Computed values

trigonal Cs2MnGaH6 (space group #164) by r²SCAN → net moment 0.0 μB/atom
MoRh2B2 (space group Cc) by r²SCAN → calculated band gap 0.0 eV
orthorhombic Hf2ZrTaO8 (space group #25) by MACE-MPA-0 (machine-learned potential) (remark: without LO-TO splitting) → top optical phonon 680 cm-1
CdTe (cadmium(II) telluride), under biaxial strain of -1.5% in the (001) plane by HSE → calculated smallest direct gap 1.590 eV; vs expt.: unstrained CdTe (zinc blende, F-43m): band gap = 1.5 eV
monoclinic Cd3O2Cl2 (space group #14) by r²SCAN → density 5.64 g/cm³, energy above competing phases -5 meV/atom, cohesive energy 2.95 eV/atom
orthorhombic BaCu2SnTe4 (space group #40) by r2SCAN+rVV10 → volume 32 Å³/atom
tetragonal AgTaF6 (silver hexafluorotantalate) (space group #132) by GGA-PBE → energy of formation -2.7 eV/atom
KMn2SnO6 (space group Cmcm) by GGA-PBE → calculated least direct gap 0.18 eV
triclinic Nb2Sb3O8(BO3) (space group #2) by HSE → calculated band gap 3.5 eV
stishovite (SiO2) (space group P42/mnm), -1% uniaxial strain along [100] by B3LYP → calculated band gap 8.0 eV; vs expt.: unstrained SiO2 (P42/mnm): optical gap = 8.75 eV (single crystal, 290 K, optical absorption threshold)
Ga3AlP4 (space group P-43m) by GGA-PBEsol (remark: without LO-TO splitting) → top optical phonon 430 cm-1
ZnTe (zinc telluride) by RPBE → calculated band gap 1.0 eV; vs expt.: band gap = 2.26 eV
half-Heusler ScPdSb, pressure: 3 GPa by GGA-PBEsol → volume 20 Å³/atom
rhombohedral CaNiO3 (space group #167) by r²SCAN → volume 10 Å³/atom
orthorhombic Hg2AsCl (space group #51) by HSE → calculated least direct gap 1.03 eV
orthorhombic MnRuO4 (space group #65) by r2SCAN+U → energy of formation -1.6 eV/atom